First-principles data

Calculations on Co2Rh3Pd (Cmcm) with r2SCAN meta-GGA yield an energy above the hull (EAH) of 73 meV per atom, an atomization energy per atom of 4.93 eV per atom, an electronic density of states at the Fermi level N(EF) of 0.90 per eV per atom, an unrenormalized Sommerfeld coefficient γ0 of 12.66 mJ/(mol K²) and a density ρ of 11.08 g/cm³.
Calculations on CsCl-type IrGa with PET-OMAD-S (machine-learned potential) yield an average linear CTE at 300 K of 10.50 ×10⁻⁶ K⁻¹, a Grüneisen γ(300 K) of 2.419, a constant-pressure heat capacity at 300 K of 48.70 J/(mol K) and a S(298.15 K) of 72.08 J/(mol K).
With r2SCAN meta-GGA, we obtain for amorphous Co₀.₄₅Fe₀.₂₉B₀.₀₉P₀.₁₇ (remark: a learned potential made the glass) a S_vib(300 K) of 3.13 k_B per atom and a zero-point energy of 45.8 meV per atom.
Calculations on YSc₆Zr (P6̄m2, No. 187) with r2SCAN meta-GGA yield an energy above the hull (EAH) of 41 meV per atom, an atomization energy per atom of 4.21 eV per atom, an electronic density of states at the Fermi level N(EF) of 1.05 per eV per atom, an unrenormalized Sommerfeld coefficient γ0 of 19.84 mJ/(mol K²) and a density ρ of 3.65 g/cm³.
With r2SCAN meta-GGA, we obtain for LaScAgAl (F-43m) an energy above the hull (EAH) of 98 meV per atom, an atomization energy per atom of 3.88 eV per atom, an electronic density of states at the Fermi level N(EF) of 0.81 per eV per atom, an unrenormalized Sommerfeld coefficient γ0 of 7.64 mJ/(mol K²) and a density ρ of 5.46 g/cm³.
With PBEsol+DMFT, we obtain for NiSi (Pmmn, No. 59) a linear specific heat coefficient γ of 1.330 mJ/(mol K²). Measurements on NiSi (Pnma) find a Sommerfeld coefficient of 1.73 mJ/(mol K²).
With r2SCAN meta-GGA, we obtain for Ba₃LuRu₂O₉ (P6₃/mmc, No. 194) a 50 K vibrational entropy of 34 J/(mol K), a 100 K vibrational entropy of 114 J/(mol K), a 200 K vibrational entropy of 258 J/(mol K), a 298 K vibrational entropy of 372 J/(mol K), a 600 K vibrational entropy of 604 J/(mol K) and a 1000 K vibrational entropy of 789 J/(mol K).
Calculations on Nb₃MnGa₂C₂ (P3m1, No. 156) with r2SCAN meta-GGA yield an energy above the hull (EAH) of 72 meV per atom, an atomization energy per atom of 5.90 eV per atom, an electronic density of states at the Fermi level N(EF) of 0.36 per eV per atom, an unrenormalized Sommerfeld coefficient γ0 of 6.80 mJ/(mol K²) and a density ρ of 7.43 g/cm³.